DFT results

Crystal & Space group & Method & Result & experiment \\
\hline
PdNiLaGe₂ & P4/nmm, no. 129 & DFT (r2SCAN) & electrons per atom (filled shells, Pd 4d) 9.2; band centre from the Fermi level (filled shells, Pd 4d) -3.39 eV; electrons per atom (filled shells, Ge 4s) 1.4; band centre from the Fermi level (filled shells, Ge 4s) -8.81 eV; electrons per atom (filled shells, Ge 4p) 2.9; band centre from the Fermi level (filled shells, Ge 4p) -3.11 eV & - \\
MoNbGe & Pnma, no. 62 & DFT (r2SCAN) & field gradient Vzz (Nb) 3.25 ×10²¹ V/m²; field gradient's asymmetry (Nb) 0.10; quadrupole coupling size (Nb) 25.1 MHz; highest NQR line (Nb) 4.19 MHz; field gradient Vzz (Mo) -5.37 ×10²¹ V/m²; field gradient's asymmetry (Mo) 0.20 & - \\
Sn₄Au₃CuCa₂ & P-4m2, no. 115 & DFT (r2SCAN) & quadrupole coupling size (Cu) 4.28 MHz; highest NQR line (Cu) 2.14 MHz & - \\
MnCo₂Ge & Fm-3m, no. 225 & DFT (LDA) & energy of formation -0.20 eV per atom & formation enthalpy -126.4 kJ/mol (powder, 298 K, high-temperature direct synthesis calorimetry) \\